alpha-GeSe in Pnma
functional: r²SCAN+rVV10
shear modulus: 20.3 GPa
Young's modulus: 49.4 GPa
Poisson ratio: 0.22
density: 5.32 g/cm³
hydrostatic bulk modulus: 25.7 GPa
universal anisotropy index: 1.7
experiment: density 5.6 g/cm³ (orthorhombic, 298 K), bulk modulus 37.9 GPa

CaRuPtGe2 in I-4m2
functional: r2SCAN meta-GGA
shear modulus: 66.4 GPa
Young's modulus: 168 GPa
Poisson ratio: 0.26
density: 8.81 g/cm³
hydrostatic bulk modulus: 117 GPa
universal anisotropy index: 0.21

Ba2Rh3IrSn4 in P-4m2
functional: r2SCAN meta-GGA
shear modulus: 28.6 GPa
Young's modulus: 77.7 GPa
Poisson ratio: 0.36
density: 8.91 g/cm³
hydrostatic bulk modulus: 91.1 GPa
universal anisotropy index: 0.49

C2H12F6N2O6P2U2 in No. 2
functional: r²SCAN+rVV10
shear modulus: 15.7 GPa
Young's modulus: 41.6 GPa
Poisson ratio: 0.33
density: 4.30 g/cm³
hydrostatic bulk modulus: 37.3 GPa
universal anisotropy index: 3.0

AuNO3 in No. 63
functional: r2SCAN meta-GGA
shear modulus: 6 GPa
Young's modulus: 16 GPa

In2SbAs in No. 115
functional: r²SCAN+rVV10
shear modulus: 24.8 GPa
Young's modulus: 64.2 GPa
Poisson ratio: 0.29
density: 5.65 g/cm³
hydrostatic bulk modulus: 52.0 GPa
universal anisotropy index: 0.60

La3Pt4In2Ge2 in P-3m1
functional: r2SCAN meta-GGA
shear modulus: 28.4 GPa
Young's modulus: 77.5 GPa
Poisson ratio: 0.36
density: 10.2 g/cm³
hydrostatic bulk modulus: 89.6 GPa
universal anisotropy index: 0.32

Sc2Ir5InB2 in No. 127
functional: r2SCAN meta-GGA
shear modulus: 106 GPa
Young's modulus: 276 GPa